Computed values

Formula	Symmetry	Case	Method	Result	lab value
SrSnSeS	I-4m2	-	vdW-DF3-opt2	calculated density 4.81 g/cm^3; energy above the convex hull of competing phases 55 meV atom⁻¹	-
KRa2NpO6	I4/m	-	HSE06	computed bandgap energy 3.21 eV	-
Hf3Te2S2Br4	P2/m	-	r²SCAN+rVV10	E_f -1.44 eV per atom	-
TiTaRu2	P4/mmm	-	PET-OMat-S (machine-learned potential)	lowest Γ-point phonon frequency excluding acoustic modes (imaginary reported as negative) 126.2 cm^-1	-
HfZrTi2N4	I-4m2	-	PET-MAD-S 1.6 (machine-learned potential)	K0 235 GPa	-
Al2Cu	C2/m	(100) surface, 6.7 Å film	PBEsol+D3	D(E) averaged from about 0.2 eV below to about 0.2 eV above EF 0.506 states/eV per atom	-
TaVN	P4/nmm	-	WC	E_f -0.99 eV per atom	-
HfGe	Fm-3m	-	r²SCAN+rVV10	computed bandgap energy 0.00 eV	HfGe (Pnma): band gap 0 eV (metallic, no gap)
dibismuth tritelluride	-	freestanding sheet, two layers, turned 180°, Te over a deeper Te	PBE+D3(BJ)	interlayer binding energy Eb of the two sheets 0.415 J/m^2	-
Al2AsSb	P-4m2	at 3 GPa	PBEsol	CBM effective mass 0.16 m0	-
HfSeS	R-3m	-	r2SCAN	E_f -1.67 eV per atom	-
Cs3MgBrCl4	I4/mcm	-	a fit to the RPA's screening (on r²SCAN's bands)	reciprocal screening length 1.22 Å⁻¹	-
lead carbodiimide	Pnma	-	r²SCAN+rVV10	net magnetic moment μ 0.00 μB per atom	-
LiNi2In	Fm-3m	-	r2SCAN	highest magnetic moment on any atom 0.25 Bohr magnetons; saturation magnetization 0.09 T; absolute spin polarisation at the Fermi level 32 %; min(E_non-FM) − EFM 8 meV per magnetic atom	-
Lu2TaO5(OH)	Pc	-	HSE06	computed bandgap energy 5.59 eV	-
SrCoN	Cmcm	-	r2SCAN	calculated density 4.94 g/cm^3; cohesive energy 4.34 eV per atom	-